Computed values

compound & symmetry & method & Cr spin moment [μ_B] & Pt spin moment [μ_B] & experiment \\
\hline
L12 Pt$_3$Cr & Pm$\bar{3}$m & LAK & 3.25 & 0.24 & ordered moment = 2.88 μB (for Cr, polarized neutron diffraction), ordered moment = 0.27 μB (Cu3Au (L1_2) type, for Pt, 298 K, antiparallel to Cr moment, neutron diffraction) \\